Computed values

monoclinic ErDy₂K₃O₆ [C2/m, #12] by r²SCAN (remark: 4f levels left out) -> calculated min. direct gap 4.64 eV
cubic Ag₃Ge₅P₆ [I4̄3m, #217] by HSE -> calculated min. direct gap 0.97 eV; vs measured: band gap = 0.76 eV (single crystal, p-type)
tetragonal ordered Rb₀.₅Na₀.₅TlCl₄ [I4̄, #82] by HSE -> calculated min. direct gap 3.51 eV, calculated SOC-corrected band gap 3.50 eV, calculated minimum direct band gap with spin-orbit coupling 3.50 eV
hexagonal Rh₂Se₃O₉ [P6₃/m, #176] by HSE -> calculated min. direct gap 3.40 eV, calculated SOC-corrected band gap 3.37 eV
ThOSe [P4/nmm] by HSE -> calculated min. direct gap 1.61 eV, calculated SOC-corrected band gap 1.36 eV, calculated minimum direct band gap with spin-orbit coupling 1.36 eV; vs measured: band gap = 1.65 eV (single crystal, single-crystal optical absorption)
monoclinic Pu₂PaCs₂Se₆ [C2/m, #12] by HSE -> calculated min. direct gap 2.22 eV
triclinic Ba₆Al₄B₁₄O₃₃ [P1̄, #2], geometry optimized with r2SCAN by mTASK -> calculated min. direct gap 8.10 eV
orthorhombic TeSe₂ [Ama2, #40] by HSE -> calculated min. direct gap 2.07 eV
Na2WO4 [P63/mmc] by r2SCANh -> calculated min. direct gap 6.30 eV, calculated SOC-corrected band gap 6.30 eV, crystal density 5.15 g/cm³, signed distance to the hull of all other phases (positive above) 26 meV per atom
rock-salt RbI by HSE06+D3 -> calculated min. direct gap 5.02 eV; vs measured: band gap = 6.3 eV (NaCl structure)
triclinic W₃MgK₄O₁₂ [P1̄, #2] by HSE -> calculated min. direct gap 6.42 eV, calculated SOC-corrected band gap 6.40 eV, calculated minimum direct band gap with spin-orbit coupling 6.42 eV
hexagonal Al₅O₈H [P6₃mc, #186] by HSE -> calculated min. direct gap 6.95 eV, calculated SOC-corrected band gap 6.94 eV
cubic PbSr₃O₄ [I4̄3m, #217] by HSE -> calculated min. direct gap 2.76 eV, calculated SOC-corrected band gap 1.89 eV
monoclinic FeClO₂ [P2/c, #13] by HSE -> calculated min. direct gap 2.17 eV
monoclinic C₄H₉NO₂ [C2/c, #15] by HSE -> calculated min. direct gap 6.81 eV, calculated SOC-corrected band gap 6.79 eV
monoclinic MgBiO₃ [P2₁/c, #14] by r²SCAN -> calculated min. direct gap 2.02 eV, calculated SOC-corrected band gap 1.55 eV